When K2YBiS4 (P2/m) is calculated with DD-PBE0, the theoretical VBM–CBM gap is 3.16 eV.
When holes in BaGa2Se2S2 (Cccm) is calculated with r2SCAN+SOC, the thermopower S with 1e+18 carriers/cm³ at 600 K is 619 μV/K, the thermopower S with 1e+19 carriers/cm³ at 600 K is 422 μV/K, the thermopower S with 1e+20 carriers/cm³ at 600 K is 230 μV/K and the thermopower S with 1e+21 carriers/cm³ at 600 K is 75 μV/K.
We ran r2SCAN with HSE06 band edges on the VPd2/AlGaN2(0001) interface (remark: this method failed its lab check) and found that its n-type Schottky barrier height is 1.80 eV and its p-type Schottky barrier height is 2.38 eV.
We ran DD-r2SCANH with spin-orbit coupling on Cs2Ag2TiS4 (P42/mcm) and found that its theoretical VBM–CBM gap is 3.10 eV. When it is measured, the optical gap is 2.44 eV (at an unstated temperature, from optical measurements).
We ran PET-OMAD-S (machine-learned potential) on orthorhombic Sr2AgGa3 (Pmm2) and found that its wavenumber of the lowest-lying optical phonon at the Brillouin zone centre (negative if imaginary) is 67.99 cm-1.
We ran optB88-vdW on rhombohedral InGe6Te8 (R-3) and found that its average volume per atom is 30.8 Å³ per atom.
We ran PET-OMat-S (machine-learned potential) on trigonal Ga5AlPBi5 (P3m1) and found that its wavenumber of the lowest-lying optical phonon at the Brillouin zone centre (negative if imaginary) is 20.17 cm-1.
When 193Ir Mössbauer spectroscopy of rhombohedral SrRh2Ir (R-3m) is calculated with DFT-r2SCAN, the site-averaged isomer shift δ_IS (rel. to Ir metal) is 1.15 mm/s.
When orthorhombic TaMo3Ni2Co2 (Fmm2) (cell parameters taken from TaMo3Rh2Co2) is calculated with HSE12s (remark: doubtful: the k-mesh, or the interpolation on it, may be too coarse), the DOS near E_F (about ±0.2 eV) is 0.529 states/eV per atom.
We ran r2SCAN+rVV10 on rhombohedral RbCu2SbBr6 (R-3) and found that its Rb 4p electron count per atom (filled states) is 6.0, its mean energy of the filled rubidium 4p states measured from the valence band edge is -10.77 eV, its Cu 3d electron count per atom (filled states) is 9.8, its mean energy of the filled copper 3d states measured from the valence band edge is -0.73 eV, its Sb 5s electron count per atom (filled states) is 2.0 and its mean energy of the filled antimony 5s states measured from the valence band edge is -8.44 eV.
When amorphous C3H2 (density 2.467 g/cm³) is calculated with r2SCAN+rVV10 (remark: a learned potential made the glass; the glass is under strong stress), the k_min(300 K) in the Cahill-Pohl model is 2.1 W/m-K, the high-temperature k_min from the Cahill model is 5.5 W/m-K, the longitudinal acoustic velocity is 13.7 km s⁻¹ and the S-wave velocity is 7.80 km s⁻¹.
We ran DFT-r2SCAN on orthorhombic Rh3Si4 (Pnma) and found that its shear modulus of elasticity is 101 GPa, its Young's modulus is 258 GPa, its Poisson's ratio ν is 0.28, its D_calc is 7.04 g/cm^3, its bulk modulus −V(∂P/∂V) is 196 GPa and its universal elastic anisotropy index is 0.19. In the lab, Rh3Si4 (Pnma) shows a density of 7.075 g/cm³ (orthorhombic, X-ray density).
We ran r2SCAN+rVV10 with HSE06 band edges on F on S's site in InAsS4 (I-4) (in the growth that favours it most) and found that its formation energy at the VBM for charge state +1 is -0.11 eV, its formation energy at the VBM for charge state 0 is 1.23 eV and its formation energy at the VBM for charge state -1 is 2.71 eV.
When TiTaW2Mo4 (R-3m) is calculated with WC, the theoretical VBM–CBM gap is 0.00 eV.
We ran DFT-PBEsol on hcp Co (uniaxially strained by +2% along [1-100]) and found that its average volume per atom is 10.5 Å³ per atom. Experiment gives unstrained Co (P63/mmc) a volume of 11.08 Å³/atom (diffraction).
We ran DFT-r2SCAN on orthorhombic K3OsN3 (Cmcm) and found that its E_f is -0.29 eV atom⁻¹.
When Ca3GeN (Pm-3m) is calculated with DFT-r2SCAN, the mean atoms-in-molecules (AIM) charge on Ca is 1.37 e, the mean atoms-in-molecules (AIM) charge on Ge is -2.09 e and the mean atoms-in-molecules (AIM) charge on N is -2.01 e.
When Hf2ZrNiSi4 (Pmm2) is calculated with MS-PBEl (remark: doubtful: it includes the strain energy of another functional's geometry), the E_f is -0.43 eV atom⁻¹.
When the point defect Zr(i) in tetragonal MgZrN2 (I4_1/amd) is calculated with r2SCAN with HSE06 band edges (remark: further charges may be stable), the (+4/+3) level relative to the valence band maximum is 1.57 eV, the (+4/+3) level's depth below the conduction band minimum is 0.02 eV, the (+3/+2) level relative to the valence band maximum is 1.58 eV, the (+3/+2) level's depth below the conduction band minimum is 0.01 eV, the (+2/+1) level relative to the valence band maximum is 1.59 eV and the (+2/+1) level's depth below the conduction band minimum is 0.01 eV.
We ran DFT-HSE06 on YCdAsO (P4/nmm) and found that its magnetic moment per atom is 0.00 μ_B/atom.
When tetragonal SrGaF5 (I4/m) is calculated with DFT-r2SCAN, the shortest Ga–F bond length is 1.82 Å and the shortest Sr–F bond length is 2.37 Å.
We ran DFT-r2SCAN on monoclinic V6Ga7 (Cm) and found that its V 3d partial density of states at the Fermi level per eV per V atom is 0.84, its Ga 4s partial density of states at the Fermi level per eV per Ga atom is 0.028 and its Ga 4p partial density of states at the Fermi level per eV per Ga atom is 0.14.
We ran r2SCAN+rVV10 on amorphous SiZnZrOx (Si:Zn:Zr = 64:23:13) (remark: a learned potential made the glass) and found that its material density is 3.18 g/cm^3.
We ran DFT-PBEsol on orthorhombic Be4MgSe4Te (Imm2) and found that its average volume per atom is 19.6 Å³ per atom.